- Ac4Cu3MnO12 (space group #229): r2SCAN+U nearest neighbours (Mn–O) 1.91 Å, nearest neighbours (Cu–O) 1.96 Å, nearest neighbours (Ac–O) 2.77 Å
- CrB-type TiB: MS-PBEl density of states within about 0.4 eV of the Fermi level 0.527 states/eV per atom
- UOBr3 (space group P42/mnm), at 300 K: r2SCAN+rVV10 frequency below which heat is carried (50%) 119 cm-1, frequency below which heat is carried (90%) 542 cm-1
- Ta2WRu4Co (space group C2/m): r2SCAN meta-GGA mean distance from the Ta site to its 12 nearest neighbours 2.739 Å
- PdAu3Zn6 (space group #11): r2SCAN meta-GGA nearest neighbours (Pd–Zn) 2.63 Å, nearest neighbours (Au–Zn) 2.69 Å, nearest neighbours (Zn–Zn) 2.70 Å
- Y2Sc2AlN5 (space group #160), [1-100] axis strained by +2%, remaining dimensions unchanged: r2SCAN meta-GGA lowest optical phonon at the zone centre (negative if imaginary) 98.83 cm⁻¹
- Zr2AgZn (space group #123): r2SCAN meta-GGA density of states within about 0.2 eV of the Fermi level 0.913 states/eV per atom, mean Fermi velocity 3.547 10⁵ m/s
- K4TlAgS4 (space group #23): r2SCAN meta-GGA shear modulus 8 GPa, Young's modulus 22 GPa
- wolframite-type MgWO4 (space group #13): HSE06 hybrid DFT theoretical least direct gap 4.94 eV, theoretical band gap with spin-orbit coupling 4.86 eV; vs measured: band gap = 4.95 eV (77 K, excitation threshold of thermally stimulated luminescence), band gap = 4.06 eV (wolframite, monoclinic)
- K2BaMgBr6 (space group #14): r2SCAN+rVV10 mean Bader basin volume (K) 22.2 Å³, mean Bader basin volume (Ba) 27.9 Å³, mean Bader basin volume (Mg) 6.0 Å³, mean Bader basin volume (Br) 42.7 Å³
- PbIF (space group #129), mobile electrons: r2SCAN with spin–orbit coupling highest power factor over relaxation time (300 K) 8.3 ×10¹⁰ W/(m K² s), highest power factor over relaxation time (600 K) 23 ×10¹⁰ W/(m K² s), highest power factor over relaxation time (900 K) 36 ×10¹⁰ W/(m K² s)
- cubic HfO2(110)/SiO2(100) (I-42d) interface: r2SCAN+rVV10 with HSE06 band edges valence offset (film less substrate) 0.81 eV, conduction offset (film less substrate) -1.58 eV
- HfFeCu2 (space group #4): r2SCAN meta-GGA volume 13.8 Å³/atom
- CdZnSeS (space group #160): r2SCAN meta-GGA (remark: signs depend on the cell's orientation) second-harmonic coefficient (d33) 39.7 pm/V, second-harmonic coefficient (d22) -9.46 pm/V, second-harmonic coefficient (d31) -1.36 pm/V
- C8H16Br2S2Se (space group #15): r2SCAN+rVV10 theoretical band gap 2.31 eV
- Bi2MgZrO6 (space group #146): r2SCAN meta-GGA rms displacement at 298 K (Bi, c) 0.083 Å, rms displacement at 298 K (Bi, perpendicular to c) 0.095 Å, rms displacement at 298 K (Mg, c) 0.087 Å, rms displacement at 298 K (Mg, perpendicular to c) 0.083 Å, rms displacement at 298 K (Zr, c) 0.079 Å, rms displacement at 298 K (Zr, perpendicular to c) 0.079 Å